Reported measurements

composition	volume of the conventional unit cell (experimental)
FePO4 (Pbca, Z = 8, 295 K, diffraction)	752.3 Å³, or 15.67 Å³ per atom
RhSe2 (C2, Pa-3, Z = 4)	212.1 Å³, or 17.68 Å³ per atom
C8H8O3 (P-1, 38 atoms per cell, 120 K, diffraction)	362.8 Å³, or 9.55 Å³ per atom
CaCu5 (Zn5Ca type, P6/mmm, 6 atoms per cell)	91.9 Å³, or 15.32 Å³ per atom
Ba3Ho2P4S16 (Pbcn, Z = 4, 293 K, diffraction)	2458 Å³, or 24.58 Å³ per atom
K3Li2Nb5O15 (P4bm, 50 atoms per cell, K2O:Li2O:Nb2O5 = 33.4:17.8:48.8 mol%)	634.6 Å³, or 12.69 Å³ per atom
Pu5Ir3 (I4/mcm, Z = 4, diffraction)	684.4 Å³, or 21.39 Å³ per atom
YbBr2 (Pnnm, 6 atoms per cell, diffraction)	200.8 Å³, or 33.46 Å³ per atom